Crystal & Symmetry & System & Functional & Remark & Result & observed \\
\hline
HfPd3 & Pm-3m & - & r2SCAN & - & V_zz(Hf) 0.00 ×10²¹ V/m²; V_zz(Pd) -9.01 ×10²¹ V/m²; electric field gradient asymmetry η at the palladium nucleus 0.00; magnitude of C_Q(Pd) 144 MHz; highest NQR transition frequency for Pd 43.1 MHz & - \\
Ba3Sr3AgIn2 & P-62m & - & r2SCAN & - & electron occupation of the 5p subshell per barium atom 6.0; normalized first moment of the occupied Ba 5p projected density of states about E_F -14.39 eV; electron occupation of the 4d subshell per silver atom 9.9; normalized first moment of the occupied Ag 4d projected density of states about E_F -5.04 eV; electron occupation of the 5s subshell per indium atom 1.7; normalized first moment of the occupied In 5s projected density of states about E_F -4.93 eV & - \\
RbAgFeCl5 & C2/c & - & r²SCAN+U+rVV10 & - & highest spin moment in any atom-centred sphere 3.87 Bohr magnetons & - \\
MgRu2Si & Fm-3m & - & r2SCAN & - & electronic density of states at the Fermi level N(E_F) 0.80 per eV per atom & - \\
ThHf2Se6 & P-31m & - & r²SCAN+rVV10 & - & cell volume per atom 27.9 Å³/atom & - \\
NiVF6 & P-1 & - & r²SCAN+U & - & rms displacement u_rms of Ni along [100] at T = 298 K 0.084 angstrom; square root of the b-axis mean-square displacement of Ni at 298 K 0.086 angstrom; Ni c-axis RMS displacement at 298 K 0.082 angstrom; rms displacement u_rms of V along [100] at T = 298 K 0.078 angstrom; square root of the b-axis mean-square displacement of V at 298 K 0.080 angstrom; V c-axis RMS displacement at 298 K 0.076 angstrom & - \\
RhSbS & Pbca & - & r2SCAN & - & electron occupation of the 3p subshell per sulfur atom 4.5; DOS-weighted average of E − E_VBM over occupied S 3p states -3.82 eV & - \\
Ti3VN4 & Pm-3m & - & r2SCAN & - & average linear thermal expansion coefficient at 300 K 7.0 ×10⁻⁶ K⁻¹; mean CLTE, 300 K to 1000 K 8.5 ×10⁻⁶ K⁻¹; coefficient of thermal expansion at 300 K in the full quasiharmonic approximation 7.2 ×10⁻⁶ K⁻¹; mode-averaged Grüneisen parameter ⟨γ⟩ at T = 300 K 1.78; thermal pressure coefficient at 300 K 5.8 MPa/K; relative volume increase due to zero-point motion 0.75 % of volume & - \\
La3CoGa & C2/m & - & r2SCAN & - & electronic density of states at the Fermi level N(E_F) 0.72 per eV per atom & - \\
α-bismuth selenide & - & - & HSE06 with spin–orbit coupling & - & undoped thermopower S at 300 K with relaxation time inversely proportional to the DOS -119 uV/K; undoped thermopower S at 600 K with relaxation time inversely proportional to the DOS -106 uV/K; undoped thermopower S at 900 K with relaxation time inversely proportional to the DOS -88 uV/K & - \\
C15 TaV2 & - & - & vdW-DF2 & - & shear modulus (isotropic average) 30.3 GPa; orientation-averaged Young's modulus 86.1 GPa; orientation-averaged Poisson's ratio 0.421; elastic constant C11 229 GPa; elastic constant C12 157 GPa; elastic constant C13 157 GPa & shear modulus 47.8 GPa (10 K, resonant ultrasound spectroscopy), Poisson's ratio 0.375 (300 K, resonant ultrasound spectroscopy); TaV2 (alloy, Im-3m): Young's modulus 143.8 GPa (295 K, resonant ultrasound spectroscopy) \\
CaPd4In2Sn & R-3m & - & r2SCAN & - & B_0 102 GPa & - \\
BaSr2AlO4F & I4/mcm & free carriers (electrons) & HSE06 with spin–orbit coupling & - & maximum PF/τ at 300 K with a Seebeck coefficient of at least 100 μV/K in magnitude 10 ×10¹⁰ W/(m K² s) & - \\
Y4BiAsTe2 & P2/m & neutral missing arsenic atom, relative to the pure elements, supercell of 32 atoms & LDA & doubtful: it includes the strain energy of another functional's geometry & formation energy E_f 4.60 eV & - \\
SrAg6Si2 & P4/mmm & - & HSE06 & - & ΔE_f -0.13 eV atom⁻¹ & - \\
Ca2CuWO6 & P21/c & - & r2SCAN & - & Cu-projected spin moment magnitude from a calculation with spin-orbit coupling 0.68 Bohr magnetons & - \\
Ba5Sb2Te & Cmcm & - & r²SCAN+rVV10 & - & magnetic moment 0.09 Bohr magnetons per atom & - \\
Ru3CoNiAl5 & P4mm & at p = 8 GPa & PET-OMat-S (machine-learned potential) & - & cell volume per atom 12.4 Å³/atom & - \\
CaCdAl8O14 & C2 & uniaxial [010] strain of +0.75% & r2SCAN & - & a-axis length 12.69 angstrom; length of lattice vector b 8.937 angstrom; lattice parameter c 5.417 angstrom; ρ 3.327 g/cm³; nearest-neighbor distance averaged over all atoms 1.795 angstrom; min. O–1NN distance 1.729 angstrom & - \\
La7Ir5 & C2/m & - & r²SCAN+rVV10 & - & ΔE_f -0.67 eV atom⁻¹ & - \\
ScMgSn & P63/mmc & - & r2SCAN & - & real relative permittivity (n² − k²) at 633 nm 2.8; imaginary part of the relative permittivity at 633 nm 14 & - \\
MoPt6Pd & P4/mmm & neutral Pd-on-Mo antisite, 32-atom cell & r2SCAN & - & average DOS within approximately ±0.4 eV of the Fermi level 1.029 states/eV per atom & - \\
Ga4SnSe8 & R3m & - & HSEsol & - & calculated smallest direct gap 0.73 eV; calculated band gap in the presence of spin-orbit coupling 0.48 eV; ρ 5.74 g/cm³; decomposition energy (negative if stable) 108 meV atom⁻¹ & - \\
La2Pt4CuZn3 & P-4m2 & - & r2SCAN & - & shortest Pt–Zn distance 2.50 angstrom; shortest Pt–Cu distance 2.57 angstrom; shortest La–Pt distance 3.19 angstrom & - \\